| Crystal | Symmetry | System | experiment | Theory | Cell volume per atom [Å3/atom] |
|---|---|---|---|---|---|
| LiTlRuCl6 | P312, No. 149 | - | - | r²SCAN+rVV10 | 26 |
| EuCoP2O7 | P-1 | - | - | r²SCAN+U | 12 |
| CeCu2Ge2 | I4/mmm, No. 139 | - | - | r2SCAN | 18 |
| PbCd2Se2Te | P3m1 | - | - | LDA | 25 |
| Ca3Ru4Sn4 | I-43m, No. 217 | - | - | r2SCAN | 23 |
| Ti5Cu | Fd-3m, No. 227 | - | - | LDA | 15 |
| C16H14CuO6 | P2_1/c, No. 14 | - | - | r²SCAN+rVV10 | 9 |
| Nb4B2SnS | P-6m2 | - | - | MS2 | 15 |
| YLuSi2O7 | C2, No. 5 | - | - | r²SCAN+D3(BJ)-ATM | 13 |
| Cs2Se | Pnma, No. 62 | - | - | r²SCAN+rVV10 | 43 |
| TlK4CuO2S | P4/mmm, No. 123 | - | - | LDA | 25 |
| Rb2Ra2O3 | C2/m, No. 12 | - | - | r²SCANh | 27 |
| VTiCN | R3m, No. 160 | 7.5 GPa | - | PBEsol | 9 |
| CuPt2ScO6 | P-1, No. 2 | - | - | r2SCAN | 11 |
| LaPtGe | Imm2, No. 44 | - | - | r2SCAN | 22 |
| GdAu2In | Fm-3m, No. 225 | - | volume = 20.89 Å³/atom (diffraction) | r2SCAN | 21 |
| Zn2TiSe2S2 | Fmm2, No. 42 | - | - | PBEsol | 23 |
| SrAg3Mn4O12 | Im-3, No. 204 | - | - | r²SCAN+U | 11 |
| Y3NiAl3Si2 | P-62m, No. 189 | - | - | r2SCAN | 19 |
| Gd0.125Sc0.875AlO3 | Pnma, No. 62 | configurationally random alloy | - | r2SCAN | 9 |
| Cs2AgZn2 | R-3m, No. 166 | - | - | rev-vdW-DF2 | 41 |
| BaZnTiSe4 | P4/nbm, No. 125 | - | - | r²SCAN+rVV10 | 29 |
| Y3CoAl3Si2 | P-62m, No. 189 | - | - | r²SCAN+rVV10 | 19 |
| B1 ScS | - | - | volume = 17.23 Å³/atom (diffraction) | PBEsol | 17 |